Computed values

H1 O2 Sr1 V1 (space group P4/mmm)
functional: r²SCAN
gap slope with pressure: -16.8 meV/GPa
calculated gap slope with log volume: 2.26 eV
calculated least direct gap slope with log volume: 2.09 eV
log moment slope with log volume: 0.39
hydrostatic bulk modulus: 135 GPa

Al2 Sc1 Zr9 (space group P4/mmm)
functional: r²SCAN
bulk modulus: 94 GPa

C7H2Ag2O6 (space group C2/c)
functional: HSE
calculated band gap: 3.07 eV

KNbO3 (space group Amm2), Mo substituting for Nb, 1 in 6
functional: mBEEF
remark: doubtful: it includes the strain energy of another functional's geometry
substitution energy: 3.58 eV

Ge1 Ir1 U1 (space group Pnma)
functional: r²SCAN
formation energy: -0.76 eV per atom

P-6m2 WC(10-11) on P63/mmc SrAgP(0001)
functional: r2SCAN+rVV10
shortest distance across: 2.39 Å
interface dipole: -0.429 eV

Ge2 O6 Ti1 (space group C2/c), niobium substitutional on titanium (NbTi)
functional: HSE
transition level above valence band (+1/0): 4.24 eV
transition level below conduction band (+1/0): 0.88 eV

La2CuAlO6 (space group R-3)
functional: r2SCAN+U
largest atomic moment: 1.02 μB
magnetisation: 0.00 T
lead of parallel spins over the best other order: -14 meV per magnetic atom

N5 Nb2 Sr1 Ti1 (space group Cmcm)
functional: r²SCAN
formation energy: -1.34 eV per atom

Cu2TiF8 (space group C2/m)
functional: r²SCAN
bulk modulus: 64 GPa

amorphous Al3O3N, Au on Al's site
functional: HSE
remark: this method missed its lab check in oxides; a learned potential made the glass; only 3 of 6 sites gave a value
standard deviation over sites of the vertical level above valence band (charge +1 to 0): 0.25 eV

Co3 Ga3 Zn1 (space group Pmmm)
functional: r²SCAN
density: 8.30 g/cm³
energy above competing phases: 19 meV/atom
cohesive energy: 3.60 eV/atom
states at Fermi level: 0.25 per eV per atom

cubic BAs (space group F-43m), As 3d core level, reference: arsenic, in space group 166
functional: r²SCAN
binding energy from the valence band top: 41.57 eV
binding energy shift: -0.13 eV
initial state part of the shift: -0.81 eV
screening part of the shift: 0.68 eV

Ac2 Pu1 Rb3 Se6 (space group C2/m)
functional: r2SCAN+rVV10
magnetic moment: 0.42 μB per atom

Co3 Fe1 Se4 (space group Cm)
functional: r²SCAN
magnetic moment: 0.12 μB per atom

Al1 Be4 Fe1 (space group F-43m)
functional: r²SCAN
nearest neighbours (Be–Be): 2.10 Å
nearest neighbours (Fe–Be): 2.49 Å
nearest neighbours (Be–Al): 2.50 Å

B2 Ba1 O6 Zr1 (space group R-3)
functional: r²SCAN
remark: without LO-TO splitting
highest zone-center phonon: 1254 cm⁻¹

Co1 Mn1 Ti4 (space group P4/mmm)
functional: r²SCAN
wavelength (dip in reflectance): 400 nm
reflectance (dip in reflectance): 48 %

Cs2 Pa1 S4 Tl1 (space group P2/m)
functional: r2SCAN+rVV10 shifted to the HSE06 gap
calculated onset above band gap: 0.58 eV
onset of direct absorption at 10 per μm: 3.21 eV
direct absorption at 589 nm: 0.00 per μm
efficiency of an ideal solar cell 0.5 μm thick by direct absorption: 8.2 %

YNiZn2 (space group Cmcm)
functional: r²SCAN
mean Bader charge (Y): 1.70 e
mean Bader charge (Ni): -0.91 e
mean Bader charge (Zn): -0.39 e

Cd1 Cs2 Se4 Si1 (space group Fddd)
functional: r2SCAN+rVV10
electrons per atom (filled shells, Cs 5p): 6.0
band centre from the valence band top (filled shells, Cs 5p): -8.27 eV
electrons per atom (filled shells, Cd 4d): 10
band centre from the valence band top (filled shells, Cd 4d): -7.95 eV
electrons per atom (filled shells, Si 3p): 2.3
electrons per atom (filled shells, Se 4p): 4.9

O2 S1 Sc2 (space group Fddd)
functional: r2SCAN shifted to the HSE06 gap
refractive index at long wavelengths: 2.36
electronic permittivity: 5.57
refractive index at 589 nm: 2.46
birefringence at long wavelengths: 0.112
birefringence at 589 nm: 0.137
Abbe number: 19

epsilon-Cu3Sn (space group Pmmn)
functional: MACE-MPA-0 (machine-learned potential)
volume: 14.4 Å³ per atom
experiment: volume = 14.05 Å³/atom (diffraction)

P-3m1 MgCl2(0001) on I-42d AgAlTe2(101)
functional: r2SCAN+rVV10
work of separation: 0.130 J/m²
shortest distance across: 3.63 Å
interface dipole: -0.0122 eV